{"compound": "Mg₄Bi₂O₉", "space_group": "No. 165", "method": "HSE", "calculated band gap [eV]": 2.85}
{"compound": "RhTeCl", "space_group": "No. 12", "measured": "band gap = 0.7 eV (295 K, transmission EELS excitation onset)", "method": "HSE06+D3(BJ)", "calculated band gap [eV]": 1.66}